| compound | symmetry | system | method | remark | result | lab value |
|---|---|---|---|---|---|---|
| YMgNi10 | Pmmm | - | r²SCAN | - | yttrium electric field gradient (Vzz) 6.35 ×10²¹ V/m²; asymmetry parameter of the electric field gradient at Y 0.12; magnesium electric field gradient (Vzz) 1.75 ×10²¹ V/m²; asymmetry parameter of the electric field gradient at Mg 0.06; absolute value of eQV_zz/h at the magnesium nucleus 8.42 MHz; max. NQR freq. (Mg) 2.52 MHz | - |
| TaNaF6 | Fm-3m, No. 225 | - | PET-MAD-S 1.6 (machine-learned potential) | - | formation energy from the elements -3.48 eV/atom | - |
| SnNiS | P213, No. 198 | - | r²SCAN | - | wavelength at the reflectance minimum 570 nm; R_min at the reflectivity dip 46 % | - |
| NiBa2Te4O10Cl2 | P-1, No. 2 | temp. 300 K | r2SCAN+U | - | phonon thermal conductivity in the a direction inside one 100 nm grain 1.5 W m⁻¹ K⁻¹; lattice thermal conductivity κL of an individual 100 nm crystallite along the b axis 1.1 W m⁻¹ K⁻¹; single-grain lattice thermal conductivity κl (c axis, 100 nm grain) 1.7 W m⁻¹ K⁻¹ | - |
| ZnNi2Te3 | P21/m | - | r2SCAN+rVV10 | - | formation energy from the elements -0.21 eV/atom | - |
| InScAg2S4 | I-4, No. 82 | - | r²SCAN | - | scandium electric field gradient (Vzz) -0.82 ×10²¹ V/m²; asymmetry parameter of the electric field gradient at Sc 0.00; absolute value of eQV_zz/h at the scandium nucleus 4.35 MHz; max. NQR freq. (Sc) 0.933 MHz; indium electric field gradient (Vzz) -1.09 ×10²¹ V/m²; asymmetry parameter of the electric field gradient at In 0.00 | - |
| Rb2CaH4(001) on top of Sr3SiO(010) | - | - | r2SCAN+rVV10 with HSE06 band edges | - | ΔEv (Rb2CaH4 relative to Sr3SiO) -3.57 eV; ΔEc (Rb2CaH4 relative to Sr3SiO) 0.177 eV | - |
| Zn2CdTe3 | Cc, No. 9 | - | r²SCAN | - | shear modulus G 21 GPa; tensile modulus 54 GPa | - |
| CuAgS | Pnma, No. 62 | H interstitial defect (H(i)) | DD-RSH-CAM | - | ε(+/-) − Ev 0.83 eV; Ec − ε(+/-) 0.51 eV | - |
| Cu3SbSe4 | I-42m, No. 121 | temperature: 300 | r2SCAN+rVV10 | without scattering by electrons | lattice contribution to the thermal conductivity at room temperature, maximized over direction (Boltzmann equation, r2SCAN functional) 5.02 W m⁻¹ K⁻¹; Tr(κL)/3 of the isotopically pure material at room temperature (BTE, r2SCAN functional) 4.75 W m⁻¹ K⁻¹; a-axis lattice thermal conductivity at room temperature (r2SCAN, phonon BTE) 5.02 W m⁻¹ K⁻¹; lattice contribution to the thermal conductivity along b at room temperature (Boltzmann transport, r2SCAN meta-GGA) 5.02 W m⁻¹ K⁻¹; c-axis κ_lat at room temperature from first-principles Boltzmann transport (r²SCAN) 4.12 W m⁻¹ K⁻¹ | thermal conductivity 3.11 W/(m K) (polycrystal, 300 K, laser flash) |
| Co2MgO4 | Fd-3m, No. 227 | - | r2SCAN+U | - | shear modulus G 86.3 GPa; tensile modulus 228 GPa; Poisson coefficient 0.32; mass density 5.18 g/cc; bulk modulus 215 GPa; A^U 0.89 | - |
| Li5H4F | R-3m, No. 166 | - | HSE06 | doubtful: it includes the strain energy of another functional's geometry | formation energy from the elements -0.97 eV/atom | - |
| Sr3YTi2O9 | P-3m1 | - | HSE06 | - | calculated band gap Eg 0.00 eV | - |
| TiSrSi3O9(0001) | P-6c2, No. 188 | outermost layer half a plane of SrTi, subsurface 3 O | r²SCAN | - | surface energy per unit area 1.83 J/m2 | - |
| Ba3SiO5 | I4/mcm, No. 140 | - | r²SCAN | - | Fröhlich α for holes 6.1; dimensionless Fröhlich coupling strength for conduction electrons 6.4 | - |
| LuClBr2 | C2/m, No. 12 | - | PET-MAD-S 1.6+D3(BJ) (machine-learned potential) | - | formation energy from the elements -2.40 eV/atom | - |
| NbNi2 | Cmcm | +1.6% biaxial strain in the (001) plane | r²SCAN | - | minimum optical phonon frequency ω_min at the Γ point (imaginary modes negative) 82.35 cm⁻¹ | - |
| GaCuSr6 | Amm2, No. 38 | - | r²SCAN | - | magnetization M 0.07 μ_B/atom | - |
| C13H10N2O6 | P-1, No. 2 | - | r2SCAN+rVV10 | - | electron effective mass m* 7.30 m_0 | - |
| YMgScS4 | Imma | holes | r2SCAN + SOC | - | peak thermoelectric power factor per relaxation time at room temperature for a thermopower magnitude of 100 μV/K or more 12 ×10¹⁰ W/(m K² s) | - |
| CdAlBO4 | I-4 | - | r²SCAN | - | formation energy from the elements -2.49 eV/atom | - |
| NbSrSbO6 | P-31c, No. 163 | - | HSE06 | - | calculated band gap Eg 4.42 eV | - |
| Ag3ZrY2 | P-3m1, No. 164 | - | PBEsol | - | atomic volume 21.7 Å3/atom | - |
| Hf4CaSe8 | R-3m, No. 166 | - | r2SCAN, from the Fermi surface | - | mean intraband plasma frequency 3.09 eV | - |